DFT results

formula & space group & theory & result & measured \\
\hline
rhombohedral Bi$_2$Sn$_3$Se$_6$ & R$\bar{3}$m & HSE06 & calculated smallest valence-to-conduction band separation at the same k-point 0.43 eV; calculated E$_g$ (with SOC) 0.05 eV; calculated lowest direct energy gap with spin–orbit effects 0.20 eV & - \\
monoclinic PbFe$_2$Cl$_8$ & C2/m & HSE06 & calculated smallest valence-to-conduction band separation at the same k-point 3.30 eV; calculated E$_g$ (with SOC) 3.26 eV & - \\
Ca2ScVO6 & P21/c & HSE06 & calculated smallest valence-to-conduction band separation at the same k-point 3.11 eV; calculated E$_g$ (with SOC) 3.10 eV & - \\
Sb2CNH3F14 & P21/m & HSE06 & calculated smallest valence-to-conduction band separation at the same k-point 7.26 eV; calculated E$_g$ (with SOC) 7.23 eV; calculated lowest direct energy gap with spin–orbit effects 7.26 eV & - \\
LiIn5S8 & F-43m & HSE06 & calculated smallest valence-to-conduction band separation at the same k-point 1.72 eV; calculated E$_g$ (with SOC) 1.67 eV & - \\
orthorhombic Ca$_2$ZnO$_3$ & Cmc2$_1$ & r2SCAN & calculated smallest valence-to-conduction band separation at the same k-point 3.14 eV & - \\
tetragonal Mg$_2$CdZnO$_4$ & I$\bar{4}$2m & HSE06 & calculated smallest valence-to-conduction band separation at the same k-point 2.99 eV; calculated E$_g$ (with SOC) 2.98 eV & - \\
LBO (lithium triborate) & - & HSE06 & calculated smallest valence-to-conduction band separation at the same k-point 8.35 eV; calculated E$_g$ (with SOC) 8.35 eV & band gap = 7.75 eV (298 K, direct), band gap = 7.78 eV (298 K, direct) \\
monoclinic MgMnMo$_2$N$_4$ & P2/c & r2SCAN & calculated smallest valence-to-conduction band separation at the same k-point 0.95 eV & - \\
orthorhombic KGdF$_4$ & - & HSE06 & calculated smallest valence-to-conduction band separation at the same k-point 9.49 eV & - \\
orthorhombic La$_4$N$_2$S$_3$ & Pnnm & HSE06 & calculated smallest valence-to-conduction band separation at the same k-point 2.54 eV; calculated E$_g$ (with SOC) 1.93 eV & - \\
triclinic KBiCu$_2$S$_3$ & P$\bar{1}$ & HSE06 & calculated smallest valence-to-conduction band separation at the same k-point 1.44 eV; calculated E$_g$ (with SOC) 1.26 eV; calculated lowest direct energy gap with spin–orbit effects 1.26 eV & - \\
alpha-tin telluride & - & r2SCAN+rVV10 & calculated smallest valence-to-conduction band separation at the same k-point 0.24 eV; calculated E$_g$ (with SOC) 0.08 eV & SnTe (Fm-3m): band gap = 0.3 eV (0 K); SnTe (rock-salt, Fm-3m): band gap = 0.3 eV (0 K, direct) \\
monoclinic zinc indium sulfide & P2/m & HSE06 & calculated smallest valence-to-conduction band separation at the same k-point 2.57 eV; calculated E$_g$ (with SOC) 2.57 eV & ZnIn2S4 (hexagonal, P63mc): band gap = 2.4 eV (powder, UV-vis diffuse reflectance); ZnIn2S4 (phase not stated): optical gap = 2.47 eV (powder, direct Tauc plot, sample DI-120 prepared at 120 C, diffuse reflectance) \\
monoclinic Ba$_2$CuZnMn$_2$F$_{14}$ & C2/c & HSE06 & calculated smallest valence-to-conduction band separation at the same k-point 3.73 eV & - \\
hexagonal Ba$_3$Sr$_3$Sb$_2$N$_2$ & P6$_3$/mmc & HSE06 & calculated smallest valence-to-conduction band separation at the same k-point 1.34 eV & - \\